- C15H12N4O2 [P-1]: r²SCAN+rVV10 me* (16° from a*) 6.3 m_0, effective electron mass at 16° to the c direction 13 m_0
- orthorhombic Ta-Mo-Co compound Ta₃MoCo₂ [Fmm2]: r2SCAN ε2 at 0.5 eV excluding the intraband (Drude) term 87, ε2 at 0.75 eV excluding the intraband (Drude) term 61, ε2 at 1 eV excluding the intraband (Drude) term 48, ε2 at 1.25 eV excluding the intraband (Drude) term 43, ε2 at 1.5 eV excluding the intraband (Drude) term 39, ε2 at 2 eV excluding the intraband (Drude) term 31
- α-IrSn₄(101̄0) slab, top layer half a layer of Sn, then Sn: r2SCAN azimuthally averaged tensile surface stress 0.5 N/m
- hexagonal Ti-Mn-Al compound Ti₂Mn₃Al [P6₃/mmc], double counting: fixed, bands: r2scan, kelvin: 600: r²SCAN+DMFT at 600 K with a fixed double counting relative DMFT spectral weight of the magnetic ions at the poorer gap edge (taken as 0 for no gap or a gap set by a wide band) 0.00 %
- hexagonal sodium sulfide (Na₂S) [P6₃/mmc]: r2SCAN volume per atom 20.1 Å3/atom; vs observed: Na2S (Fm-3m): volume 23.39 Å³/atom (diffraction)
- Ba2BiAs [Cmcm]: r²SCAN+rVV10 rigidity modulus 15.2 GPa, Young's modulus 39.5 GPa, Poisson's ratio 0.30, theoretical density 6.23 g cm⁻³, bulk modulus (K) 31.9 GPa, universal anisotropy 0.38
- rhombohedral Mg-Pt-Au compound Mg₄Pt₃Au [R3̄m]: r2SCAN number of electrons in occupied 5d states per Pt atom 9.4, centroid of the occupied Pt 5d PDOS (EF = 0) -3.21 eV, number of electrons in occupied 5d states per Au atom 9.8, centroid of the occupied Au 5d PDOS (EF = 0) -5.24 eV
- anti-CdCl2-type Cs₂O, electrons in the conduction band: r²SCAN with spin–orbit coupling max. power factor/τ (T = 300 K) 2.5 ×10¹⁰ W/(m K² s), max. power factor/τ (T = 600 K) 6.8 ×10¹⁰ W/(m K² s), max. power factor/τ (T = 900 K) 12 ×10¹⁰ W/(m K² s)
- HfSi contact to Si(111), with Se segregated at the interface: r2SCAN specific interfacial energy 0.85 J/m^2
- monoclinic N1 P1 Sr2 [Cm]: HSE06 (remark: doubtful: the cell and its end members may not have kept one structure) mixing energy relative to SrN and SrP in the C2/m structure 117.9 meV per atom
- α-Nb₂C [Pnma]: r2SCAN ε1 at 633 nm 5.3, Im(ε) at 633 nm 24
- monoclinic silver lead manganese chloride (AgPb₂MnCl₈) [P2/m]: r²SCAN+U+rVV10 volume per atom 26.7 Å3/atom
- GdCuSnSe3 [Cmcm]: r2SCAN distance to the convex hull 43 meV per atom, atomization energy per atom 4.18 eV/atom, theoretical density 6.60 g cm⁻³, formation energy E_f calculated with spin–orbit coupling (SOC) -1.048 eV/atom
- GaAlS2 [C2/c]: r²SCAN+rVV10 effective mass of holes at 10° to the ab-plane normal 0.42 m_0, m* of holes at 10° from the a-axis 0.97 m_0, effective hole mass parallel to b 1.4 m_0
- hexagonal GeO₂, Mg(Ge) center: HSE06 net spin magnetic moment ms at defect charge -1 1 μ_B, net spin magnetic moment ms at defect charge -2 0 μ_B
- orthorhombic magnesium tin oxide (MgSn₂O₃) [Pnma], Li(Mg) center, growth conditions giving the lowest defect formation energy: r²SCAN with HSE06 band edges E_f(q = 0, EF = E_VBM) 0.67 eV, E_f(q = -1, EF = E_VBM) 0.71 eV
- rhombohedral Ge1 Sb2 Te4 [R3m], V(Sb) center, at (0, 0, 0.24) on Wyckoff site 3a, growth optimized to form this defect: r²SCAN+rVV10 with HSE06 band edges (remark: Its formation energy is below zero at every Fermi level, so either the crystal takes up this defect in bulk, or a competing phase that would limit it isn't listed) E_f(q = 0, EF = E_VBM) -0.71 eV, E_f(q = -1, EF = E_VBM) -0.71 eV, E_f(q = -2, EF = E_VBM) -0.71 eV, E_f(q = -3, EF = E_VBM) -0.70 eV
- RbBa2PaS5 [Immm]: r²SCAN+rVV10 distance to the convex hull 17 meV per atom, atomization energy per atom 5.15 eV/atom, theoretical density 4.28 g cm⁻³, formation energy E_f calculated with spin–orbit coupling (SOC) -2.095 eV/atom
- VMnRuZn [F-43m]: r2SCAN number of electrons in occupied 3d states per Zn atom 9.9, centroid of the occupied Zn 3d PDOS (EF = 0) -7.51 eV
- monoclinic ordered Sn₀.₅Ge₀.₅S₀.₅Se₀.₅ [P2₁/m], under biaxial strain of +2% in the (001) plane: GW (G₀W₀@PBEsol) theoretical energy band gap 1.30 eV
- rhombohedral C₆H₉AsO₆ [R3c]: r²SCAN+rVV10 electron DOS mass mde 14 m_0, CB effective density of states at 300 K 1.3e+21 cm^-3, energy difference between the first and second conduction bands 0.00 eV, mh 9.1 m_0, hole density-of-states effective mass 6.8 m_0, effective density of states at the valence band edge at 300 K 4.5e+20 cm^-3
- orthorhombic potassium copper niobium sulfide (K₂CuNbS₄) [Fddd]: r²SCAN+rVV10 shifted to the HSE06 gap theoretical absorption onset relative to the band gap 0.38 eV, photon energy hν at the 10 per micron onset of direct absorption 3.28 eV, absorption coefficient at 589 nm from direct transitions 0.00 per μm, ideal PCE at 0.5 μm absorber thickness (direct transitions only) 6.1 %
- tetragonal Nb-Ni-Zn compound Nb₂Ni₉Zn [P4/mmm]: r2SCAN average Bader volume of Nb 12.1 Å3, average Bader volume of Ni 11.7 Å3, average Bader volume of Zn 10.8 Å3
- a-TaO (atomic ratio Ta:O = 28.6:71.4), Lu(Ta) center, arithmetic mean over sites: HSE06 (remark: this method failed its lab check; a learned potential made the glass) transition level ε(−/0) measured from the VBM 2.31 eV, transition level ε(−/0) measured down from the CBM 2.58 eV, transition level ε(2−/−) measured from the VBM 1.45 eV, transition level ε(2−/−) measured down from the CBM 3.43 eV, transition level ε(2−/0) measured from the VBM 1.88 eV, transition level ε(2−/0) measured down from the CBM 3.00 eV